First-principles data

With r²SCAN+rVV10, we obtain for Bi3 In4 Mg1 in P$\bar{1}$, #2 a centre of gravity of the occupied Bi 6p states with respect to the Fermi energy of -2.65 eV.
Calculations on a (010)-oriented surface of As4 Ba3 Mg2 in C2/m, #12 (outermost layer As4 Ba3 Mg2, subsurface As4 Ba3 Mg2) with r²SCAN+rVV10 yield a surface relaxation Δz of the outer Mg atoms (relative to the slab center, outward positive) of -0.10 Å.
With r²SCAN, we obtain for Co4 Cu1 La1 in P$\bar{6}$m2, #187 a C$_{abs}$/V of a small sphere in water (400–700 nm) of 17 μm²/μm³ and a C$_{abs}$/V of a small sphere in water (700–1350 nm) of 4.5 μm²/μm³.
Calculations on Ga2 Mg6 Zn1 in C2/m, #12 with r²SCAN yield an elastic constant C$_{44}$ of 22.2 GPa, an elastic constant C$_{55}$ of 13.8 GPa, an elastic constant C$_{66}$ of 25.0 GPa, an elastic constant C$_{15}$ of 10.9 GPa, an elastic constant C$_{25}$ of -9.5 GPa and an elastic constant C$_{35}$ of -5.6 GPa.
With r²SCAN+rVV10 with HSE06 band edges, we obtain for a NbPd$_3$(001)/Zn$_3$P$_2$(001) stack (remark: this method failed a lab check: a barrier's change between two metals on one substrate) an electron Schottky barrier of 1.03 eV and a hole Schottky barrier of 0.136 eV.
With r²SCAN, we obtain for TaON in C2/m an RMS atomic displacement (N, a axis, 298 K) of 0.063 Å, an rms displacement u$_{rms}$ of N along [010] at T = 298 K of 0.082 Å and a root-mean-square displacement of nitrogen along the c axis at 298 K of 0.068 Å.
Calculations on Ca2 Ni1 Sn3 in Fmmm, #69 with r²SCAN yield an enthalpy of formation of -0.47 eV atom⁻¹.
With LDA, we obtain for Bi3Se4 in R-3m (+2% uniaxial strain along [0001], other dimensions held) a density of states within about 0.2 eV of the Fermi energy of 0.375 states/eV per atom.
With PET-MAD-S 1.6 (machine-learned potential), we obtain for Ca2 Cu1 In1 S4 in I$\bar{4}$2m, #121 (remark: without LO-TO splitting) a top zone-centre optical mode of 303 cm-1.
Calculations on WSn2 in Fddd with PBEsol yield a V/N of 20.5 Å^3/atom.
With r²SCAN, we obtain for Ag1 La1 in Cmcm, #63 an average spin moment m$_s$ per La site including the moments it induces of 0.17 μ_B.
With r²SCAN+U, we obtain for Co1 Ga1 In1 O4 in Imma, #74 a 3d-projected electron count per Co site in the occupied bands of 7.2, a centre of gravity of the occupied Co 3d states with respect to the top of the valence band of -2.53 eV, a 5s-projected electron count per In site in the occupied bands of 0.5, a centre of gravity of the occupied In 5s states with respect to the top of the valence band of -5.72 eV, a 5p-projected electron count per In site in the occupied bands of 0.7 and a centre of gravity of the occupied In 5p states with respect to the top of the valence band of -4.20 eV.
With r²SCAN+U, we obtain for Cu1 F6 Li2 Ni1 in P2$_1$/c, #14 a net spin moment of 0.00 μB per atom.
With r²SCAN+rVV10 with HSE06 band edges, we obtain for the point defect Si$_{\mathrm{B}}$ in B2 F2 O3 Sn1 in P31m, #157 (remark: further charges may be stable) a (+/−) defect level above the top of the valence band of 4.45 eV and a (+/−) defect level below the bottom of the conduction band of 1.36 eV.
Calculations on p-type conduction in ordered Ge$_{0.125}$Si$_{0.875}$O$_2$ in P3$_1$21, #152 with HSE06 + spin-orbit coupling (remark: The holes are so heavy that they may hop rather than move in bands, which the calculation assumes) yield a maximum S²σ/τ at 300 K of 3.6 ×10¹⁰ W/(m K² s), a maximum S²σ/τ at 600 K of 6.2 ×10¹⁰ W/(m K² s) and a maximum S²σ/τ at 900 K of 7.2 ×10¹⁰ W/(m K² s).
Calculations on the neutral point defect V$_{\mathrm{Pd}}$ in Ga1 Mg1 Pd1 in P$\bar{6}$m2, #187 (periodic cell with 36 atoms) with HSE06 yield a density of states within about 0.4 eV of the Fermi energy of 0.287 states/eV per atom.
Calculations on Pb6 S2 Se1 Te3 in C2/m, #12 (+1.5% (001) biaxial strain) with SevenNet-0 (machine-learned potential) yield a total energy per atom referenced to zero strain of 2.141 meV atom⁻¹ and an average in-plane stress (tensile positive) of 0.740 GPa.
With r²SCAN+D3(BJ), we obtain for As2 Se3 in C2/m, #12 a CBM effective mass of 0.15 m_0. As measured, As2 Se3 (phase not stated) has an electron mass of 0.36 m_e.
With r²SCAN, we obtain for Al2 Cu3 Y1 in P6/mmm, #191 a ⟨V$_{Bader}$⟩(Y) of 16.0 Å3, a ⟨V$_{Bader}$⟩(Cu) of 19.6 Å3 and a ⟨V$_{Bader}$⟩(Al) of 9.8 Å3.
Calculations on Ca2 O3 Sr1 in Immm, #71 with r²SCAN yield a CBM effective mass of 0.41 m_0.
With r²SCAN+rVV10, we obtain for NbIr(100) on CaTi$_2$O$_4$(001) a separation work of 2.51 J m-2, a minimum distance across the interface d$_{min}$ of 2.07 Å and a work function difference (film minus the substrate) of 1.08 eV.
Calculations on Bi1 Co1 Zr1 in F$\bar{4}$3m, #216 (under uniaxial strain of -1% in the [110] direction) with PBEsol yield a lowest zone-centre optic mode frequency (negative when imaginary) of 178.0 cm-1, a Tr(κ$_L$)/3 at 300 K of 17.87 W/mK and a κ$_l$,avg (300 K, no isotope scattering) of 18.21 W/mK. Experiment gives unstrained Bi1 Co1 Zr1 (F-43m) a thermal conductivity of 16.2 W/(m K) (polycrystal, 98.1% dense, 295 K, less the electrons' part, laser flash).
With r²SCAN, we obtain for a (001)-oriented surface of Ca2 In1 Pd2 in C2/c, #15 (outermost layer half a plane of In, subsurface Ca) a tensile surface stress τ averaged over in-plane directions of 1.1 N/m.
Calculations on Sc5Ni2In4 in Pbam with r²SCAN yield a V/N of 19.8 Å^3/atom.